compound  space group  case  method  remark  result
orthorhombic Ca5Sn2As6  #55  As_i  r2SCAN+rVV10 with HSE06 band edges  -  unpaired electrons (charge 0) 1; unpaired electrons (charge -1) 0.00
tetragonal Sr2Pt4CuAl3  #115  -  r²SCAN  -  reflectance (450 nm) 52 %; reflectance (550 nm) 58 %; reflectance (633 nm) 61 %; reflectance (650 nm) 61 %
pyrochlore Gd2Sn2O7  -  600 K  r²SCAN  -  cubic forces at classical thermal displacements percent of harmonic 20; four phonon percent of heat carrying phonons scattering 17; tunnelling percent of conductivity 27
monoclinic RbTlSn2Br6  #15  -  r2SCAN+rVV10  -  electrons per atom (filled shells, Rb 4p) 6.0; band centre from the valence band top (filled shells, Rb 4p) -9.89 eV; electrons per atom (filled shells, Tl 6s) 2.0; band centre from the valence band top (filled shells, Tl 6s) -3.99 eV; electrons per atom (filled shells, Tl 6p) 0.8; electrons per atom (filled shells, Sn 5s) 1.8
L12 MnNi3  #221  Sn_Ni, on 1 of 24 sublattice sites  GGA-PBEsol  doubtful  net spin moment of the cell 36.62 μB
rhombohedral YOF  R-3m  -  PBEsol ΔSCF, scaled to measurement  -  estimated energy of Ce³⁺'s lowest 4f-5d absorption 3.44 eV
rhombohedral BeCd3Te3Se  #160  -  BEEF-vdW  -  bulk modulus 39 GPa
SnSe(100) [Pnma]/SrCaSi(001) [Pnma] stack  -  -  r2SCAN+rVV10 with HSE06 band edges  -  valence offset (film less substrate) -0.76 eV; conduction offset (film less substrate) -0.61 eV
rhombohedral Ba3Y3MgSe8  #166  -  r2SCAN+rVV10  -  permittivity at 633 nm (ε1) 4.8; permittivity at 633 nm (ε2) 0.27
orthorhombic Li4Th3Si4  #71  -  r²SCAN  -  volume 19.6 Å³ per atom
LaNiPtSn2  P4/nmm  -  r²SCAN  -  reflectance (450 nm) 38 %; reflectance (550 nm) 48 %; reflectance (633 nm) 54 %; reflectance (650 nm) 54 %
monoclinic NaFeO(SeO3)  #14  -  r2SCAN+U+rVV10  -  net moment 0.00 μB per atom
perovskite KMgH3  -  holes  HSE06 + SOC  -  highest power factor over relaxation time (300 K) 13 ×10¹⁰ W/(m K² s); highest power factor over relaxation time (600 K) 37 ×10¹⁰ W/(m K² s); highest power factor over relaxation time (900 K) 67 ×10¹⁰ W/(m K² s)
MgHgSi2P4  I-4  Si on Mg's site  r2SCAN with HSE06 band edges  -  unpaired electrons (charge +2) 0.00; unpaired electrons (charge +1) 1; unpaired electrons (charge 0) 0.00
orthorhombic Sr3Pt2Si2  #71  -  r²SCAN  -  energy of formation -0.84 eV per atom
La2RuAgN  P4/mmm  -  r²SCAN  -  width of hyperbolic range 0.00 eV; mean interband ε2 from 800 to 2500 nm 27
monoclinic Zr2Pd4Pt  #12  -  r²SCAN  -  nearest neighbours (Zr–Pt) 2.76 Å; nearest neighbours (Zr–Pd) 2.79 Å; nearest neighbours (Pd–Pd) 2.81 Å
monoclinic Ca2Ta2O7  #12  -  r²SCAN  -  electron density of states mass 7.6 m_e; effective density of conduction states at 300 K 5.2e+20 per cm³; distance to the next conduction band 0.08 eV; hole mass 2.4 m_e; hole density of states mass 2.7 m_e; effective density of valence states at 300 K 1.1e+20 per cm³
D019 Fe3Ge  #194  -  r²SCAN  -  rms displacement along one axis at 298 K (Fe) 0.079 Å; rms displacement along one axis at 298 K (Ge) 0.074 Å
Sc4P2SbAsO16  Immm  -2.4% uniaxial strain along [010]  mBJ  -  computed smallest direct gap 2.590 eV
rhombohedral Li4Tb3SbS8  #166  -  r2SCAN shifted to the HSE06 gap  -  refractive index at long wavelengths 2.56; electronic permittivity 6.54; refractive index at 589 nm 2.76; birefringence at long wavelengths 0.153; birefringence at 589 nm 0.213; onset of direct absorption at 1 per μm 3.25 eV
orthorhombic Cu2ZnSiTe2Se2  #42  -  r2SCAN + SOC  The undoped crystal's own electrons and holes change the coefficient by 10 μV/K or more up to 10¹⁹ per cm³ at 600 K and up to 10¹⁹ at 900 K, and the second set's often at heavier doping and lower temperature too. Those values, of which some even have their sign reversed, hang on the gap, and on giving electrons and holes the same relaxation time. r2SCAN usually makes a gap too narrow. HSE06 gives these bands a gap of 0.85 eV  undoped conductivity over relaxation time (a, 300 K) 0.0051 ×10¹⁸ per Ω m s; undoped conductivity over relaxation time (a, 600 K) 0.29 ×10¹⁸ per Ω m s; undoped conductivity over relaxation time (a, 900 K) 1.6 ×10¹⁸ per Ω m s; undoped conductivity over relaxation time (b, 300 K) 0.0018 ×10¹⁸ per Ω m s; undoped conductivity over relaxation time (b, 600 K) 0.11 ×10¹⁸ per Ω m s; undoped conductivity over relaxation time (b, 900 K) 0.59 ×10¹⁸ per Ω m s
hexagonal Rb5Hg3F12  #189  -  r²SCAN  -  energy of formation -2.25 eV per atom
triclinic MgAgInSe2S  #1  56% unlike-species pairs, P1 ordering  r²SCAN  -  mean electron mass 0.16 electron masses